Simulation summary

Compound  Symmetry  Method  Valency of the lanthanide ion within Hubbard-I  Valence-band-to-4f charge-transfer energy [eV]
NaEuTi2O6  P1  the Hubbard-I limit (on PBEsol, with multiplets scaled to measurement)  3  3.1